* Co17Th2 (R-3m, #166): MACE-MPA-0 (machine-learned potential) cell volume per atom 13.0 Å3/atom
* TiRhAl2 (P3m1): rev-vdW-DF2 calculated band gap Eg 0.00 eV
* N3Nb2Ti (P-6m2, #187): LDA cell volume per atom 10.0 Å3/atom
* Lu (lutecium) (P63/mmc, #194): PBEsol cell volume per atom 27.5 Å3/atom [measured: volume = 29.50 Å³/atom (diffraction)]
* Ge3Sn2Y3 (Cmcm, #63), wavelength: 633, thickness: 10: r²SCAN+rVV10 chroma in the L*a*b* color space 3, solar-weighted absorptance of a planar surface 43 %, light transmittance τv of a layer of thickness 10 nm under daylight illumination 28 %, hyperbolic bandwidth 0.00 eV, absolute reflectance anisotropy between polarizations at 633 nm 9 points
* AsB2Ga2N3 (P-6m2, #187), lattice fixed to that of Al2B2N3As: r2SCAN orientationally averaged effective hole mass (harmonic average) 0.198 m_e
* ScAlN2 (P-4m2): GW (G0W0@PBE) calculated minimum direct band gap 4.205 eV
* AgCuAl (P3m1): PBE N(E) within ~0.2 eV of EF 0.301 states/eV per atom, mean carrier speed at the Fermi energy 9.273 10⁵ m/s